Within r2SCAN+U, TlMnF4 (C2/c, monoclinic) is found to have a density of 6.10 g/cm³ and an energy above the convex hull of competing phases of -35 meV/atom. Within DFT (r2SCAN), K4Cu2Sb3Te8 (R3m, rhombohedral) is found to have a density of 4.93 g/cm³, an energy above the convex hull of competing phases of 26 meV/atom, a crystal binding energy relative to isolated atoms of 2.73 eV/atom and a N(EF) of 0.24 per eV per atom. As measured, MoP (P-6m2) at ambient pressure has a highest zone-centre phonon of 409 cm⁻¹ (single crystal, Raman at room temperature). Within PET-OMAD-S (machine-learned potential), MoP (P-6m2) (at 8 GPa) (remark: without LO-TO splitting) is found to have a highest Γ-point phonon frequency of 425 1/cm. Within DFT (r2SCAN), the beta-InGaO3(100) surface (12.7 Å slab) is found to have an E_vac − E_VBM of 6.9 eV. In the lab, InO(OH) (Pmn21) shows a density of 6.25 g/cm³ (X-ray density). InO(OH) (Pmn21, orthorhombic) was studied in r2SCAN+rVV10, where its density equals 6.18 g/cm³, its energy above the convex hull of competing phases equals -10 meV/atom and its crystal binding energy relative to isolated atoms equals 4.30 eV/atom. LiAlTi2O6 (R3, rhombohedral) was studied in DFT (r2SCAN), where its density equals 3.93 g/cm³, its energy above the convex hull of competing phases equals 25 meV/atom and its crystal binding energy relative to isolated atoms equals 6.32 eV/atom. Within hybrid DFT (HSE06), RbAu (Cmcm, orthorhombic) is found to have a calculated Eg^dir of 0.29 eV. Within DFT (LDA), LiGaSeS (P2/m, monoclinic) (periodic 1/1 multilayer) is found to have a calculated VBM–CBM gap of 0.8 eV. AlB2-type NbB2 (P6/mmm) was studied in DFT-PBE (remark: doubtful), where its D(E) averaged from about 0.4 eV below to about 0.4 eV above EF equals 0.333 states/eV per atom. Within PBEsol, harmonic, GaAlB (P-3m1, trigonal) is found to have a softest optical mode frequency at q = 0 in GGA-PBEsol (negative if unstable) of 60 1/cm, a highest Γ-point phonon frequency without LO-TO splitting (PBEsol) of 962 1/cm, a PBEsol frequency of the softest cell-doubling mode (negative values denote imaginary modes) of 40 1/cm, a largest imaginary phonon frequency from PBEsol (shown as negative, 0 if none) of 0 1/cm, a maximum lattice vibrational frequency at the PBEsol level of 962 1/cm and an average phonon wavenumber in GGA-PBEsol of 306 1/cm. Measurements on CoAl (Pm-3m) at ambient pressure find a resistivity of 14 μΩ cm (295 K). Within DFT (r2SCAN), B2 CoAl (at 15 GPa) is found to have a resistivity ρ at 300 K of 3 μΩ cm. delafossite AgCrO2 (R-3m) (start: HSE06) was studied in spin-polarised G0W0@HSE06 (with PBE+U's spin-orbit coupling added), where its G0W0(HSE06) quasiparticle gap including SOC equals 3.43 eV, its CBM spin splitting (G0W0+SOC, HSE06 starting point) equals 0.00 eV and its energy of the lowest unoccupied d state above the CBM (G0W0 on HSE06, with SOC) equals 0.24 eV. CNCl (Pmmn) was studied in r2SCAN+rVV10, where its density equals 1.79 g/cm³, its energy above the convex hull of competing phases equals 460 meV/atom and its crystal binding energy relative to isolated atoms equals 4.29 eV/atom. Within SevenNet-0 (machine-learned potential), In2GaAlAs4 (P3m1) is found to have a heat of formation of -0.3 eV/atom. Zr2Ge (I4/mmm, tetragonal) was studied in DFT (r2SCAN), where its density equals 7.06 g/cm³, its energy above the convex hull of competing phases equals 57 meV/atom, its crystal binding energy relative to isolated atoms equals 5.84 eV/atom and its N(EF) equals 0.52 per eV per atom. Sr2MgO2Cl2 (C2/m, monoclinic) was studied in r2SCAN+rVV10, where its density equals 3.62 g/cm³, its energy above the convex hull of competing phases equals 173 meV/atom and its crystal binding energy relative to isolated atoms equals 4.85 eV/atom. As measured, AcOBr (P4/nmm) has a density of 7.89 g/cm³ (PbFCl type, X-ray density from lattice constants, X-ray diffraction). Within DFT (r2SCAN), AcOBr (P4/nmm, tetragonal) is found to have a density of 7.61 g/cm³, an energy above the convex hull of competing phases of -189 meV/atom and a crystal binding energy relative to isolated atoms of 5.87 eV/atom. InSn4 (Cmmm, orthorhombic) was studied in DFT (r2SCAN), where its cell volume per atom equals 27 A^3/atom. Within r2SCAN+rVV10, TlBC4N4 (I41/a, tetragonal) is found to have a calculated VBM–CBM gap of 5.1 eV. Cu5O2(SeO3)2Cl2 (P-1, triclinic) was studied in DFT (r2SCAN), where its density equals 4.60 g/cm³, its energy above the convex hull of competing phases equals -11 meV/atom and its crystal binding energy relative to isolated atoms equals 3.72 eV/atom. NaPb2 (P6/mmm, hexagonal) was studied in DFT (r2SCAN), where its heat of formation equals -0.2 eV/atom. ScBeSi (P63/mmc, hexagonal) was studied in linear response in PBEsol, where its electron-phonon coupling constant λ equals 0.35. Sr2CuO2Cl2 (I4/mmm, tetragonal) (double counting: following, kelvin: 600) was studied in PBEsol+DMFT at 600 K, where its proportion of states on the magnetic ions at the poorer edge of the DMFT band gap, defined as 0 if the gap is absent or set by a broad band equals 60 %. Within DFT (r2SCAN), MgCo2B2 (Cmmm, orthorhombic) is found to have a net magnetization of 0.0 μ_B/atom. Within DFT (r2SCAN), half-Heusler VRuSb (F-43m, cubic) is found to have a density of 8.39 g/cm³ and a crystal binding energy relative to isolated atoms of 4.82 eV/atom. Within DFT-PBEsol, double perovskite Cs2NaYBr6 is found to have a ν_VRH of 0.276, a longitudinal wave velocity of the polycrystalline aggregate of 2.727 km s⁻¹, a transverse acoustic velocity vT in polycrystalline form of 1.516 km s⁻¹ and a Debye temperature from elastic constants of 153.1 K. Mo2AsB (P-6m2, hexagonal) was studied in DFT-PBEsol, where its cell volume per atom equals 13 A^3/atom. Experiment gives LiBaF3 (Pm-3m) an optical gap of 10.08 eV (single crystal, VUV absorption edge). LiBaF3 (Pm-3m, cubic) was studied in hybrid DFT (HSE06), where its calculated direct gap Eg,dir equals 8.714 eV. Within DFT (r2SCAN), YScAl2N4 (P4mm) is found to have a calculated direct gap Eg,dir of 0.626 eV. Within VASP (PBEsol, Makov-Payne), threefold vacancy beside Sr in HfO2 at Δμ(O) = −4 eV is found to have a thermal ionization energy of the first trapped electron of 0.977 eV, a photoionization energy of the first trapped electron of 1.95 eV, a correlation energy (U) of 0.812 eV and an E_bind of 1.79 eV. Ba2PbHfO6 (R32, rhombohedral) was studied in hybrid DFT (HSE06), where its calculated VBM–CBM gap equals 2.7 eV. Within DFT (r2SCAN), CsNaRhH5 (Pmm2) is found to have a maximum phonon frequency ω_max at the Gamma point (no NAC) of 1883 1/cm, a strongest IR peak wavenumber of 1083 1/cm, a ratio of strongest-line to total infrared intensity (I_max/I_tot) of 50 %, an IR intensity of the strongest mode of 9390 km/mol per formula unit and a total integrated infrared absorption intensity per unit volume of 155.37 km/mol per Å³.